FeO in Cmc21, No. 36, fixed CoO cell by AM05 => density of states within about 0.4 eV of the Fermi level 1.194 states/eV per atom, largest spin moment on one atom 3.372 μB [measured: FeO (Fm-3m): ordered moment 4.03 μB (for Fe, for the composition Fe₀.₉₉O, at 8 K, by neutron diffraction, on a powder)]
CuGaI3Cl in P1 by r2SCAN+rVV10 => electron mass (at 2° from [1−10]) 0.57 m_e, electron mass (at 4° from [110]) 1.3 m_e, electron mass (at 3° from the normal to the ab plane) 1.7 m_e
Ir2Zn3 in P-3m1, No. 164 by BEEF-vdW => lowest optical phonon at the zone centre (negative if imaginary) 76.35 cm⁻¹
CoRhS4 in P21/c, No. 14 by r2SCAN => bulk modulus 125 GPa
ordered IrGa0.8Al0.2 in P4/mmm, No. 123 by r2SCAN => states at the Fermi level 0.36 per eV per atom
Ca4Au3Sb in I4/mmm by r2SCAN => shear modulus 25.7 GPa, Young's modulus 66.2 GPa, Poisson ratio 0.29, density 7.31 g/cm³, hydrostatic bulk modulus 52.2 GPa, universal anisotropy index 0.04
Co6TaW in Pmm2, No. 25 by PET-OMat-S (machine-learned potential) => shear modulus (Hill average) 111.4 GPa, Young's modulus (Hill average) 289.0 GPa, Poisson's ratio (Hill average) 0.297, longitudinal speed of sound in a polycrystal 5.543 km/s, transverse speed of sound in a polycrystal 2.978 km/s, elastic Debye temperature 434.0 K
BiMnSn2Te5 in P21, No. 4 by r2SCAN+rVV10 shifted to the HSE06 gap => calculated onset above band gap 0.35 eV, onset of direct absorption at 10 per μm 0.77 eV, direct absorption at 589 nm 67 per μm, efficiency of an ideal solar cell 0.5 μm thick by direct absorption 0.2 %
InGaTe3 in Cmc21, +3% uniaxial strain along [100] by HSE06+D3(BJ) => lowest optical phonon at the zone centre (negative if imaginary) 28.70 cm⁻¹
spinel MgMn2O4 in I41/amd, No. 141 by r2SCAN+rVV10 => energy of formation -2.40 eV per atom
B2 TiCo in Pm-3m by BLYP => spin moment of Ti 0.02 μB, spin moment of Co 0.97 μB
K2(HCO3)F·H2O in P21/m, No. 11 by HSE06 => calculated least direct gap 6.82 eV, calculated band gap with spin-orbit coupling 6.82 eV
red P2Zn, point defect Ge_P, 8b site (0.18, 0.7, 0.44) by r2SCAN with HSE06 band edges => unpaired electrons (charge +1) 0.00, unpaired electrons (charge 0) 1, unpaired electrons (charge -1) 0.00
C6H8Cl4N4Pt in C2/c by r2SCAN+rVV10 => energy above hull 187 meV/atom, cohesive energy 4.43 eV/atom, density 2.70 g/cm³, formation energy with spin-orbit coupling -0.283 eV/atom
ordered AgGa0.25Al0.75 in C2/m, No. 12 by r2SCAN => elastic constant (C11) 187 GPa, elastic constant (C12) 67.2 GPa, elastic constant (C13) 60.7 GPa, elastic constant (C22) 117 GPa, elastic constant (C23) 93.2 GPa, elastic constant (C33) 124 GPa
IrScY in C2/m, No. 12 by r2SCAN => states at Fermi level with spin-orbit coupling 0.88 per eV per atom, cohesive energy with spin-orbit coupling 5.59 eV/atom
Sr2ZnN2 in I4/mmm, N vacancy, in the growth that favours it most by r2SCAN with HSE06 band edges (remark: further charges may be stable) => formation energy with Fermi level in mid gap -0.18 eV
melilite-type Ge2OS6Sr2Zn, calculated at 600 K by r2SCAN => lattice thermal conductivity 1.1 W/(m K), isotopically pure lattice thermal conductivity 1.1 W/(m K), lattice thermal conductivity in 100 nm grains 0.88 W/(m K), lattice thermal diffusivity 0.61 mm²/s, isochoric heat capacity 1.74 MJ/(m³ K), heat capacity weighted anharmonic linewidth percent of frequency 5.5
Al4LaZn2 in Cmmm, No. 65 by r2SCAN => states at the Fermi level per eV per atom of its element (La 5d) 0.59, states at the Fermi level per eV per atom of its element (La 4f) 0.12, states at the Fermi level per eV per atom of its element (Zn 3d) 0.012, states at the Fermi level per eV per atom of its element (Al 3p) 0.23
6H-BaRuO3 in P63/mmc, (10-10) surface, ending in half a plane of Ba2Ru2 over O by r2SCAN => surface energy 1.09 J/m²
LaSbY in I4/mmm, No. 139 by r2SCAN+rVV10 => electrons per atom (filled shells, Sb 5s) 1.5, band centre from the Fermi level (filled shells, Sb 5s) -9.68 eV, electrons per atom (filled shells, Sb 5p) 3.7, band centre from the Fermi level (filled shells, Sb 5p) -2.95 eV
Bi2O2S in Pnnm, No. 58 by r2SCAN shifted to the HSE06 gap => refractive index at 589 nm (along a) 3.31, refractive index at 589 nm (along b) 3.10, refractive index at 589 nm (along c) 3.42
GaMgRu in I4mm, No. 107 by HSE06 => lowest optical phonon at the zone centre (negative if imaginary) 165.9 cm⁻¹
Mg8IrAg2 in Immm by r2SCAN => unscreened plasma energy of free electrons 5.15 eV, least unscreened plasma energy over polarisations 3.95 eV, lowest plasmon 11.57 eV, plasmonic quality −ε1/ε2 at 633 nm 0.41, sunlight absorbed by an opaque piece 29 %, daylight through a 10 nm film 24 %